{"compound": "SmMgIn", "space_group": "P-62m", "method": "r2SCAN", "vibrational entropy (50 K) [J/(mol K)]": 16.2, "vibrational entropy (100 K) [J/(mol K)]": 46.2, "vibrational entropy (200 K) [J/(mol K)]": 89.4, "vibrational entropy (298 K) [J/(mol K)]": 117.6, "vibrational entropy (600 K) [J/(mol K)]": 168.9, "vibrational entropy (1000 K) [J/(mol K)]": 206.7}
{"compound": "ordered Hg0.75Cd0.25S", "space_group": "I-42m", "method": "r2SCAN+rVV10", "vibrational entropy (50 K) [J/(mol K)]": 22.8, "vibrational entropy (100 K) [J/(mol K)]": 41.0, "vibrational entropy (200 K) [J/(mol K)]": 67.8, "vibrational entropy (298 K) [J/(mol K)]": 85.8, "vibrational entropy (600 K) [J/(mol K)]": 119.4, "vibrational entropy (1000 K) [J/(mol K)]": 144.6}
{"compound": "Zn2Sn2As3P", "space_group": "C2", "method": "r2SCAN+rVV10", "vibrational entropy (50 K) [J/(mol K)]": 35.2, "vibrational entropy (100 K) [J/(mol K)]": 98.4, "vibrational entropy (200 K) [J/(mol K)]": 201.6, "vibrational entropy (298 K) [J/(mol K)]": 273.6, "vibrational entropy (600 K) [J/(mol K)]": 407.2, "vibrational entropy (1000 K) [J/(mol K)]": 508.0}
{"compound": "YPtIn", "space_group": "P-62m", "method": "r2SCAN", "vibrational entropy (50 K) [J/(mol K)]": 18.6, "vibrational entropy (100 K) [J/(mol K)]": 52.2, "vibrational entropy (200 K) [J/(mol K)]": 97.8, "vibrational entropy (298 K) [J/(mol K)]": 126.6, "vibrational entropy (600 K) [J/(mol K)]": 178.2, "vibrational entropy (1000 K) [J/(mol K)]": 216.3}
{"compound": "Ti2FePdSb2", "space_group": "I-42d", "method": "r2SCAN", "vibrational entropy (50 K) [J/(mol K)]": 12.6, "vibrational entropy (100 K) [J/(mol K)]": 52.2, "vibrational entropy (200 K) [J/(mol K)]": 127.8, "vibrational entropy (298 K) [J/(mol K)]": 181.2, "vibrational entropy (600 K) [J/(mol K)]": 281.4, "vibrational entropy (1000 K) [J/(mol K)]": 357.0}
{"compound": "Zn2TiO4", "space_group": "Fd-3m", "method": "r2SCAN", "vibrational entropy (50 K) [J/(mol K)]": 6.3, "vibrational entropy (100 K) [J/(mol K)]": 30.8, "vibrational entropy (200 K) [J/(mol K)]": 88.9, "vibrational entropy (298 K) [J/(mol K)]": 139.3, "vibrational entropy (600 K) [J/(mol K)]": 245.0, "vibrational entropy (1000 K) [J/(mol K)]": 330.4, "experiment": "standard entropy = 144.77 J/(mol K) (298 K)"}
{"compound": "half-Heusler MgAgSb", "method": "r2SCAN+rVV10", "vibrational entropy (50 K) [J/(mol K)]": 19.2, "vibrational entropy (100 K) [J/(mol K)]": 48.9, "vibrational entropy (200 K) [J/(mol K)]": 92.4, "vibrational entropy (298 K) [J/(mol K)]": 120.6, "vibrational entropy (600 K) [J/(mol K)]": 171.9, "vibrational entropy (1000 K) [J/(mol K)]": 210.0}
{"compound": "Ba4Mn3O7(BO3)", "space_group": "Amm2", "method": "r2SCAN+U", "vibrational entropy (50 K) [J/(mol K)]": 32, "vibrational entropy (100 K) [J/(mol K)]": 117, "vibrational entropy (200 K) [J/(mol K)]": 281, "vibrational entropy (298 K) [J/(mol K)]": 412, "vibrational entropy (600 K) [J/(mol K)]": 686, "vibrational entropy (1000 K) [J/(mol K)]": 905}
{"compound": "PrBi2O4Br", "space_group": "P4/mmm", "method": "r2SCAN", "vibrational entropy (50 K) [J/(mol K)]": 31.2, "vibrational entropy (100 K) [J/(mol K)]": 83.2, "vibrational entropy (200 K) [J/(mol K)]": 169.6, "vibrational entropy (298 K) [J/(mol K)]": 234.4, "vibrational entropy (600 K) [J/(mol K)]": 363.2, "vibrational entropy (1000 K) [J/(mol K)]": 462.4}
{"compound": "CrO3", "space_group": "P2_1/c", "method": "r2SCAN+rVV10", "vibrational entropy (50 K) [J/(mol K)]": 13.6, "vibrational entropy (100 K) [J/(mol K)]": 32.0, "vibrational entropy (200 K) [J/(mol K)]": 64.0, "vibrational entropy (298 K) [J/(mol K)]": 89.2, "vibrational entropy (600 K) [J/(mol K)]": 144.4, "vibrational entropy (1000 K) [J/(mol K)]": 191.2, "experiment": "CrO3 (Ama2): standard entropy = 73 J/(mol K) (298 K)"}
{"compound": "Mn3Al2Si3O12", "space_group": "Ia-3d", "method": "r2SCAN+U", "vibrational entropy (50 K) [J/(mol K)]": 10, "vibrational entropy (100 K) [J/(mol K)]": 56, "vibrational entropy (200 K) [J/(mol K)]": 178, "vibrational entropy (298 K) [J/(mol K)]": 294, "vibrational entropy (600 K) [J/(mol K)]": 568, "vibrational entropy (1000 K) [J/(mol K)]": 804, "experiment": "standard entropy = 335.4 J/(mol K) (polycrystal, 298.15 K, relaxation calorimetry from 2 K)"}
{"compound": "orthorhombic LiInS2", "method": "r2SCAN", "vibrational entropy (50 K) [J/(mol K)]": 13.6, "vibrational entropy (100 K) [J/(mol K)]": 37.2, "vibrational entropy (200 K) [J/(mol K)]": 80.8, "vibrational entropy (298 K) [J/(mol K)]": 114.0, "vibrational entropy (600 K) [J/(mol K)]": 179.2, "vibrational entropy (1000 K) [J/(mol K)]": 229.2}
{"compound": "BiAsO3", "space_group": "P2_1/c", "method": "r2SCAN", "vibrational entropy (50 K) [J/(mol K)]": 19.0, "vibrational entropy (100 K) [J/(mol K)]": 48.0, "vibrational entropy (200 K) [J/(mol K)]": 96.5, "vibrational entropy (298 K) [J/(mol K)]": 134.0, "vibrational entropy (600 K) [J/(mol K)]": 210.5, "vibrational entropy (1000 K) [J/(mol K)]": 272.0}
{"compound": "MgNiPt2O6", "space_group": "Cmmm", "method": "r2SCAN+U", "vibrational entropy (50 K) [J/(mol K)]": 8, "vibrational entropy (100 K) [J/(mol K)]": 34, "vibrational entropy (200 K) [J/(mol K)]": 98, "vibrational entropy (298 K) [J/(mol K)]": 159, "vibrational entropy (600 K) [J/(mol K)]": 303, "vibrational entropy (1000 K) [J/(mol K)]": 422}
{"compound": "Mn3In2F8", "space_group": "C2/m", "method": "r2SCAN+U+rVV10", "vibrational entropy (50 K) [J/(mol K)]": 64, "vibrational entropy (100 K) [J/(mol K)]": 152, "vibrational entropy (200 K) [J/(mol K)]": 306, "vibrational entropy (298 K) [J/(mol K)]": 416, "vibrational entropy (600 K) [J/(mol K)]": 630, "vibrational entropy (1000 K) [J/(mol K)]": 793}
{"compound": "NbF5", "space_group": "Pmc21", "method": "r2SCAN+rVV10", "vibrational entropy (50 K) [J/(mol K)]": 28.2, "vibrational entropy (100 K) [J/(mol K)]": 64.2, "vibrational entropy (200 K) [J/(mol K)]": 123.6, "vibrational entropy (298 K) [J/(mol K)]": 168.0, "vibrational entropy (600 K) [J/(mol K)]": 259.8, "vibrational entropy (1000 K) [J/(mol K)]": 333.0, "experiment": "NbF5 (C2/m): standard entropy = 160.4 J/(mol K) (298 K)"}
{"compound": "Tm6UO12", "space_group": "R-3", "method": "r2SCAN", "vibrational entropy (50 K) [J/(mol K)]": 34, "vibrational entropy (100 K) [J/(mol K)]": 118, "vibrational entropy (200 K) [J/(mol K)]": 283, "vibrational entropy (298 K) [J/(mol K)]": 422, "vibrational entropy (600 K) [J/(mol K)]": 712, "vibrational entropy (1000 K) [J/(mol K)]": 946}
{"compound": "Am2Ge2O7", "space_group": "Fd-3m", "method": "r2SCAN", "vibrational entropy (50 K) [J/(mol K)]": 16, "vibrational entropy (100 K) [J/(mol K)]": 55, "vibrational entropy (200 K) [J/(mol K)]": 141, "vibrational entropy (298 K) [J/(mol K)]": 217, "vibrational entropy (600 K) [J/(mol K)]": 383, "vibrational entropy (1000 K) [J/(mol K)]": 517}
{"compound": "BaFe(BO3)2", "space_group": "P-1", "method": "r2SCAN+U", "vibrational entropy (50 K) [J/(mol K)]": 17, "vibrational entropy (100 K) [J/(mol K)]": 53, "vibrational entropy (200 K) [J/(mol K)]": 123, "vibrational entropy (298 K) [J/(mol K)]": 183, "vibrational entropy (600 K) [J/(mol K)]": 317, "vibrational entropy (1000 K) [J/(mol K)]": 433}
{"compound": "La(SeO3)F", "space_group": "P-1", "method": "r2SCAN", "vibrational entropy (50 K) [J/(mol K)]": 23.4, "vibrational entropy (100 K) [J/(mol K)]": 60.6, "vibrational entropy (200 K) [J/(mol K)]": 121.8, "vibrational entropy (298 K) [J/(mol K)]": 166.8, "vibrational entropy (600 K) [J/(mol K)]": 259.2, "vibrational entropy (1000 K) [J/(mol K)]": 332.4}
{"compound": "Ca2CuRh3O8", "space_group": "Cm", "method": "r2SCAN", "vibrational entropy (50 K) [J/(mol K)]": 15, "vibrational entropy (100 K) [J/(mol K)]": 59, "vibrational entropy (200 K) [J/(mol K)]": 162, "vibrational entropy (298 K) [J/(mol K)]": 258, "vibrational entropy (600 K) [J/(mol K)]": 469, "vibrational entropy (1000 K) [J/(mol K)]": 640}
{"compound": "Na2ZnSiO4", "space_group": "Pc", "method": "r2SCAN", "vibrational entropy (50 K) [J/(mol K)]": 10.4, "vibrational entropy (100 K) [J/(mol K)]": 40.8, "vibrational entropy (200 K) [J/(mol K)]": 104.8, "vibrational entropy (298 K) [J/(mol K)]": 158.4, "vibrational entropy (600 K) [J/(mol K)]": 274.4, "vibrational entropy (1000 K) [J/(mol K)]": 370.4}
{"compound": "YTiSbO6", "space_group": "P312", "method": "r2SCAN", "vibrational entropy (50 K) [J/(mol K)]": 9.0, "vibrational entropy (100 K) [J/(mol K)]": 36.0, "vibrational entropy (200 K) [J/(mol K)]": 100.8, "vibrational entropy (298 K) [J/(mol K)]": 160.2, "vibrational entropy (600 K) [J/(mol K)]": 293.4, "vibrational entropy (1000 K) [J/(mol K)]": 402.3}
{"compound": "ZnCrP2O7", "space_group": "P-1", "method": "r2SCAN+U", "vibrational entropy (50 K) [J/(mol K)]": 12, "vibrational entropy (100 K) [J/(mol K)]": 47, "vibrational entropy (200 K) [J/(mol K)]": 122, "vibrational entropy (298 K) [J/(mol K)]": 186, "vibrational entropy (600 K) [J/(mol K)]": 333, "vibrational entropy (1000 K) [J/(mol K)]": 461}
{"compound": "CaAsP", "space_group": "Pm", "method": "r2SCAN", "vibrational entropy (50 K) [J/(mol K)]": 8.1, "vibrational entropy (100 K) [J/(mol K)]": 28.8, "vibrational entropy (200 K) [J/(mol K)]": 66.6, "vibrational entropy (298 K) [J/(mol K)]": 93.0, "vibrational entropy (600 K) [J/(mol K)]": 143.1, "vibrational entropy (1000 K) [J/(mol K)]": 180.9}
{"compound": "Cs6OCl4", "space_group": "R-3c", "method": "r2SCAN+rVV10", "vibrational entropy (50 K) [J/(mol K)]": 129, "vibrational entropy (100 K) [J/(mol K)]": 270, "vibrational entropy (200 K) [J/(mol K)]": 442, "vibrational entropy (298 K) [J/(mol K)]": 549, "vibrational entropy (600 K) [J/(mol K)]": 738, "vibrational entropy (1000 K) [J/(mol K)]": 878}
{"compound": "Ti2Pt2InBi", "space_group": "I-42d", "method": "r2SCAN", "vibrational entropy (50 K) [J/(mol K)]": 25.2, "vibrational entropy (100 K) [J/(mol K)]": 76.8, "vibrational entropy (200 K) [J/(mol K)]": 159.0, "vibrational entropy (298 K) [J/(mol K)]": 214.2, "vibrational entropy (600 K) [J/(mol K)]": 316.2, "vibrational entropy (1000 K) [J/(mol K)]": 391.8}
{"compound": "BaLaAuSe3", "space_group": "Cmcm", "method": "r2SCAN+rVV10", "vibrational entropy (50 K) [J/(mol K)]": 54.0, "vibrational entropy (100 K) [J/(mol K)]": 124.2, "vibrational entropy (200 K) [J/(mol K)]": 216.6, "vibrational entropy (298 K) [J/(mol K)]": 273.6, "vibrational entropy (600 K) [J/(mol K)]": 376.8, "vibrational entropy (1000 K) [J/(mol K)]": 453.0}
{"compound": "ordered In0.25Ga0.75As", "space_group": "P-43m", "method": "r2SCAN+rVV10", "vibrational entropy (50 K) [J/(mol K)]": 8.2, "vibrational entropy (100 K) [J/(mol K)]": 23.6, "vibrational entropy (200 K) [J/(mol K)]": 49.6, "vibrational entropy (298 K) [J/(mol K)]": 67.6, "vibrational entropy (600 K) [J/(mol K)]": 101.2, "vibrational entropy (1000 K) [J/(mol K)]": 126.4}
{"compound": "ordered Mg0.5Cd0.5S", "space_group": "I4_1/amd", "method": "r2SCAN", "vibrational entropy (50 K) [J/(mol K)]": 5.8, "vibrational entropy (100 K) [J/(mol K)]": 20.4, "vibrational entropy (200 K) [J/(mol K)]": 46.0, "vibrational entropy (298 K) [J/(mol K)]": 63.8, "vibrational entropy (600 K) [J/(mol K)]": 97.4, "vibrational entropy (1000 K) [J/(mol K)]": 122.6}
{"compound": "NaSmGeO4", "space_group": "Pnma", "method": "r2SCAN", "vibrational entropy (50 K) [J/(mol K)]": 11.2, "vibrational entropy (100 K) [J/(mol K)]": 41.3, "vibrational entropy (200 K) [J/(mol K)]": 102.9, "vibrational entropy (298 K) [J/(mol K)]": 152.6, "vibrational entropy (600 K) [J/(mol K)]": 258.3, "vibrational entropy (1000 K) [J/(mol K)]": 343.7}
{"compound": "Ba2InO3Cl", "space_group": "P4/nmm", "method": "r2SCAN", "vibrational entropy (50 K) [J/(mol K)]": 24.5, "vibrational entropy (100 K) [J/(mol K)]": 75.6, "vibrational entropy (200 K) [J/(mol K)]": 158.9, "vibrational entropy (298 K) [J/(mol K)]": 218.4, "vibrational entropy (600 K) [J/(mol K)]": 332.5, "vibrational entropy (1000 K) [J/(mol K)]": 420.0}